Rh3CoSe8 (R-3m) by HSE03 → calculated band gap 0.00 eV
cinnabar (mercuric sulfide) (P3_221), biaxial ε_∥ = +0.8%, (11-20) plane by PET-MAD-S 1.6+D3(BJ) (machine-learned potential) → lowest zone-center optical phonon frequency (negative if imaginary) 37.61 1/cm
ScB2C2 (Pbam) by DFT-r2SCAN → unscreened Drude plasma energy 4.43 eV, minimum unscreened ħω_p over polarizations 3.74 eV, lowest plasmon energy 18.28 eV, solar absorptance of an opaque sample 57 %, luminous transmittance of a 10 nm thick film 58 %, spectral extent of optical hyperbolicity 0.00 eV
V2FeNi (P4/mmm) by DFT-r2SCAN → colour parameter L* 77, a* 1, CIELAB yellow-blue coordinate b* -1, C*_ab 1
Fd-3m LaRu2(110) on Fm-3m TiC(100) by r2SCAN+rVV10 → work of separation per unit area 3.23 J m⁻², smallest cross-interface atomic separation 1.96 Å, contact potential V_c -0.987 eV
Mg2Cd5Te7 (R3m) by DFT-HSE06 → crystallographic density D_x 5.119 g/cc, average nearest-neighbour interatomic distance 2.821 Å, lattice constant a 4.623 Å, cell length c 79.09 Å, average distance from the Mg site to its 4 nearest neighbors 2.805 Å
(001) C14H14MnN2O5S2 surface (C2/c), H (out of CHS) termination above a half-occupied layer of H, CS (out of CHS), H, C, 2 C, O, CH, C, HO, C, N, H, H, MnO, H, H, N, C, HO, C, CH, O, 2 C, C, H and CHS by r2SCAN+rVV10 → magnetization integrated within the sphere around each topmost Mn atom 4.26 Bohr magnetons
Ag2YLa (P4/mmm) by DFT-r2SCAN → interband part of Im ε(ω) at a photon energy of 0.5 eV 49, interband part of Im ε(ω) at a photon energy of 0.75 eV 35, interband part of Im ε(ω) at a photon energy of 1 eV 27, interband part of Im ε(ω) at a photon energy of 1.25 eV 19, interband part of Im ε(ω) at a photon energy of 1.5 eV 15, interband part of Im ε(ω) at a photon energy of 2 eV 9.6
Ba2MgMo4O22Se4 (P1) by r2SCAN+U → net magnetic moment μ 0.06 μB per atom
Cu6Pd12Fe (R-3) by DFT-r2SCAN → nearest-neighbour bond length d(Pd–Cu) 2.65 Å, nearest-neighbour Pd–Pd distance 2.66 Å, nearest-neighbour bond length d(Fe–Pd) 2.71 Å
(110) CsPSSe2 surface (Immm), 5.7 Å thick by r2SCAN+SOC (remark: doubtful: it includes the strain energy of another functional's geometry) → E_surf 0.08 J m⁻²
Mg2BaLi2Si2 (R-3m) by r2SCAN+SOC (remark: The undoped crystal's own electrons and holes change the coefficient by 10 μV/K or more up to 10²⁰ per cm³ at 300 K, up to 10²⁰ at 600 K and up to 10²⁰ at 900 K, and the second set's often at heavier doping and lower temperature too. Those values, of which some even have their sign reversed, hang on the overlap, and on giving electrons and holes the same relaxation time. r2SCAN can close a real gap. HSE06 gives these bands no gap) → a-axis Seebeck coefficient α_a (undoped, T = 300 K) 13 uV/K, a-axis Seebeck coefficient α_a (undoped, T = 600 K) 12 uV/K, a-axis Seebeck coefficient α_a (undoped, T = 900 K) 10 uV/K, Seebeck tensor component S_cc at 300 K without doping -87 uV/K, Seebeck tensor component S_cc at 600 K without doping -111 uV/K, Seebeck tensor component S_cc at 900 K without doping -120 uV/K
Fe0.5Pb0.5Pt3 (Pm-3m), randomly substituted solid solution by DFT-r2SCAN → cell volume per atom 16.0 Å^3/atom
C49 titanium disilicide by PBEsol+DMFT → calculated band gap 0.00 eV; vs experiment: band gap = 0 eV (C49, metallic, no gap)
ZnPt2Mg2Si (Ibam) by DFT-r2SCAN → cell volume per atom 16.7 Å^3/atom
Pt2MoSe5Te (Cm) by r2SCAN+rVV10 → calculated direct band gap 0.170 eV
(11-20) La10Si8O3 surface (P6/mmm), a half-occupied layer of Si termination above La4Si2O by DFT-r2SCAN → vacuum work function 3.31 eV
Na3InP2O8 (C2/m) by DFT-r2SCAN → cell volume per atom 11.8 Å^3/atom; vs experiment: Na3InP2O8 (P21/m): volume = 11.85 Å³/atom (diffraction)
C10H9ClN2O4 (Pc) by r2SCAN+rVV10 → CBM effective mass 12.00 m0
SnI3Br (Pmn2_1) by PET-MAD-S 1.6+D3(BJ) (machine-learned potential) (remark: without LO-TO splitting) → highest optical phonon frequency at Γ 257 1/cm
TaFeSe3 (P2_1/m) by r2SCAN+rVV10 → slope of ln(magnetic moment) vs. ln(volume) 0.37
Sn2Pb3S2Se3 (R3m), biaxial ε_∥ = -1.5%, (11-20) plane by DFT-r2SCAN → lowest zone-center optical phonon frequency (negative if imaginary) -37.62 1/cm
Nb4SrO11 (P6_322) by DFT-r2SCAN → n (E ⊥ c) 2.332, n (E ∥ c) 2.404
calcium peroxide (CaO2) (Immm) by DFT-HSE06 → cell volume per atom 12.8 Å^3/atom
NiAl3Ba2Ge4 (C222) by PET-OMat-S (machine-learned potential) → cell volume per atom 22.7 Å^3/atom
VNiRuGe (I-4m2) by DFT-r2SCAN → 4s orbital population per Ge atom (occupied states) 1.4, Ge 4s-band center vs. E_F (occupied states) -10.38 eV, 4p orbital population per Ge atom (occupied states) 3.1, Ge 4p-band center vs. E_F (occupied states) -4.82 eV
(001) Co2Y3Ge4 surface (C2/m), Ge termination above Y by DFT-r2SCAN → vacuum work function 4.20 eV
ZnNdB5O10 (P2_1/c) by r2SCAN shifted to the HSE06 gap → index of refraction at 11° to the a-axis for a wavelength of 589 nm 1.74, refractive index for 589 nm light polarised parallel to the b-axis 1.76, refractive index (589 nm, 52° from c) 1.77
RuHBrCl6 (C2) by r2SCAN+rVV10 → distance to the convex hull 43 meV/atom, E_coh per atom 2.61 eV atom⁻¹, crystallographic density D_x 2.86 g/cc
Ba2OSe (Pmn2_1), native O interstitial by r2SCAN+rVV10 with HSE06 band edges (remark: further charges may be stable) → number of unpaired electrons (q = 0) 0.00, number of unpaired electrons (q = -1) 1, number of unpaired electrons (q = -2) 0.00
Al3DyCl12 (P3_112), Zr replacing Dy by r2SCAN+rVV10 with HSE06 band edges → PL FWHM (300 K, electron capture, initial charge +1) 0.45 eV
Pt6Pd5Ti (Immm) by DFT-r2SCAN → 450 nm reflectance 68 %, 550 nm reflectance 71 %, 633 nm reflectance 72 %, 650 nm reflectance 72 %